Simulation summary

FeBrCl [Cmc21, #36] by HSE => calculated least direct gap 3.08 eV
cubic Ti3AlN(110) grown on monoclinic ZnWO4(110) by r2SCAN+rVV10 (remark: this method failed a lab check: work of separation) => work of separation 3.54 J/m²
AgCuRh2O4 [R-3m, #166] by r²SCAN => magnetic moment 0.00 μB per atom
SrMgB2O5 [P21/c] by r²SCAN => electronic permittivity 2.76, ionic permittivity 5.17, refractive index 1.66, birefringence 0.080, reflectance below the gap 0.062, electronic polarisability 8.95 Å³ per formula unit
La2Se2HF [P-6m2, #187], Sc-for-La substitution (next to 3 H), 1 in 8 by HSE => calculated widest gap near the Fermi level 2.348 eV, calculated gap between filled and empty levels 2.348 eV
SrPtTe [P63/mmc] by r2SCAN+rVV10 => field gradient Vzz (Sr) -0.43 ×10²¹ V/m², field gradient's asymmetry (Sr) 0.00, quadrupole coupling size (Sr) 3.19 MHz, highest NQR line (Sr) 0.532 MHz, field gradient Vzz (Te) -28.3 ×10²¹ V/m², field gradient's asymmetry (Te) 0.00
C11H10CrO3 [P21/m] by r2SCAN+rVV10 => elastic constant (C44) 1.0 GPa, elastic constant (C55) 6.9 GPa, elastic constant (C66) 7.0 GPa, elastic constant (C15) 4.4 GPa, elastic constant (C25) 0.7 GPa, elastic constant (C35) 2.0 GPa
alpha-MoO3 [Pnma, #62] by HSEsol => calculated band gap 3.26 eV; vs measured: band gap = 2.8 eV (powder, diffuse reflectance)
BaAg2SnS4 [I222, #23] by r2SCAN+SOC (remark: The undoped crystal's own electrons and holes change the coefficient by 10 μV/K or more up to 10¹⁸ per cm³ at 900 K, and the second set's often at heavier doping and lower temperature too. Those values hang on the gap, and on giving electrons and holes the same relaxation time. r2SCAN usually makes a gap too narrow. HSE06 gives these bands a gap of 1.38 eV) => undoped conductivity over relaxation time (a, 600 K) 0.0013 ×10¹⁸ per Ω m s, undoped conductivity over relaxation time (a, 900 K) 0.032 ×10¹⁸ per Ω m s, undoped conductivity over relaxation time (b, 600 K) 0.0011 ×10¹⁸ per Ω m s, undoped conductivity over relaxation time (b, 900 K) 0.027 ×10¹⁸ per Ω m s, undoped conductivity over relaxation time (c, 600 K) 0.00065 ×10¹⁸ per Ω m s, undoped conductivity over relaxation time (c, 900 K) 0.016 ×10¹⁸ per Ω m s
SrAl2C2 [P-3m1, #164], at 300 K by r²SCAN => lattice thermal conductivity (a) 24 W/(m K), lattice thermal conductivity (b) 24 W/(m K), lattice thermal conductivity (c) 14 W/(m K)
Ag2AuBi [Cmcm, #63] by r²SCAN => nearest neighbours (Ag–Au) 2.83 Å, nearest neighbours (Au–Bi) 2.94 Å
RbLu5Te8 [C2/m, #12] by r2SCAN+rVV10 => calculated band gap 1.07 eV
Na2PbSnCl6 [R3, #146] by PET-MAD-S 1.6 (machine-learned potential) => lowest optical phonon at the zone centre (negative if imaginary) 51.68 cm⁻¹
ordered ZrGe0.5Si0.5 [P21/m, #11] by r²SCAN => resistivity times mean free path along worst axis 28.9 ×10⁻¹⁶ Ω m²
Co3Ni [Pm-3m], at 8 GPa by vdW-DF-cx (remark: doubtful: it includes the strain energy of another functional's geometry) => enthalpy relative to the P-6m2 structure 9.60 meV/atom
LaCu5Au7 [Imm2, #44] by r²SCAN => volume 16.6 Å³ per atom